Formula, Symmetry, System, lab value, Method, Remark, Result
delafossite CoCuO2, -, -, -, SG4, -, theoretical min. direct gap 0.679 eV
SnAu2La, "Fm-3m, no. 225", -, -, r²SCAN, -, rigidity modulus 15.8 GPa; Young modulus 44.7 GPa; lateral contraction ratio ν 0.41; density ρ 11.5 g cm⁻³; bulk modulus B 85.5 GPa; universal elastic anisotropy index 0.08
U3N5, "C2/c, no. 15", -, -, r²SCAN, -, density ρ 11.30 g cm⁻³; energy above the convex hull of competing phases 2 meV atom⁻¹; cohesive energy 6.71 eV/atom
M'-type TaLuO4, -, "Lu-site Pd, on 1 of 4 sublattice sites", -, AM05, -, cell spin magnetic moment 1 Bohr magnetons; maximum local spin moment 0.553 Bohr magnetons
Ru12La2As7, "P-6, no. 174", -, -, r²SCAN, -, N(EF) 0.45 per eV per atom
Al6GaAs6Sb, "R3m, no. 160", "neutral As-site vacancy (site 1 of 6), pure-element reservoirs, 42-atom supercell", -, SCAN, doubtful: it includes the strain energy of another functional's geometry, ΔEf 3.38 eV
Ga2CaS4, "Cccm, no. 66", electron transport, -, HSE06 with spin–orbit coupling, -, Seebeck coefficient α for a doping density of 1e+18/cm³ at 600 K -612 uV/K; Seebeck coefficient α for a doping density of 1e+19/cm³ at 600 K -415 uV/K; Seebeck coefficient α for a doping density of 1e+20/cm³ at 600 K -224 uV/K; Seebeck coefficient α for a doping density of 1e+21/cm³ at 600 K -62 uV/K
GaS, "R-3m, no. 166", (10-10) in-plane biaxial strain of -2%, "GaS (3-layer polytype, R-3m): band gap 2.55 eV (film, room-temperature photoluminescence)", DFT-LDA, -, theoretical bandgap 1.48 eV
InZnAsSe, "R3m, no. 160", "(0001) biaxial strain, ε∥ = +4.5%, ε⊥ = 0", -, HSE, -, strong-absorption onset (α = 10 μm⁻¹) 2.290 eV; reflectivity R(λ = 589 nm) 26.74 %; 589 nm refractive index 3.093; optical extinction coefficient at a wavelength of 589 nm 0.367; 193 nm refractive index 1.582; optical extinction coefficient at a wavelength of 193 nm 2.004
PtHf, "Pnma, no. 62", -, -, r²SCAN, -, intraband plasma frequency 3.30 eV; r.m.s. Fermi speed 3.62 ×10⁵ m/s; ρ0λ product 17.8 ×10⁻¹⁶ Ω m²; minimum unscreened plasma frequency 3.08 eV; max. plasma freq. 3.63 eV; ρ × λ (best axis) 15.7 ×10⁻¹⁶ Ω m²
CrB-type YbSi, -, -, -, r²SCAN, -, ε2^inter(0.5 eV) 47; ε2^inter(0.75 eV) 32; ε2^inter(1 eV) 20; ε2^inter(1.25 eV) 13; ε2^inter(1.5 eV) 11; ε2^inter(2 eV) 8.8
CdNaP, "F-43m, no. 216", -, -, r²SCAN, -, electron band mass 0.05 m_0
CoLuC, "P42/mmc, no. 131", "(100) face, outermost layer Lu2C, subsurface Co2C and, on the other side, outermost layer Co2C, subsurface Lu2C", -, r²SCAN, -, surface energy averaged over both terminations 2.26 J/m2; average tensile surface stress (τ11 + τ22)/2 0.7 N/m
chalcopyrite AlCuSe2, -, "ε_[110] = +1.5%, uniaxial", -, DFT-LDA, -, E_strained − E_unstrained 1.229 meV atom⁻¹; longitudinal stress in uniaxial tension (+) or compression (−) 1.264 GPa
AgAlTeSe, Cc, -, -, r2SCAN+rVV10 and r2SCAN, -, stiffness matrix element C11 82.7 GPa; stiffness matrix element C12 36.3 GPa; stiffness matrix element C13 48.7 GPa; stiffness matrix element C22 83.1 GPa; stiffness matrix element C23 48.8 GPa; stiffness matrix element C33 65.6 GPa
In2CuNi, "P-6m2, no. 187", -, -, r²SCAN, -, electronic DOS in a window of about ±0.2 eV centered on the Fermi energy 0.496 states/eV per atom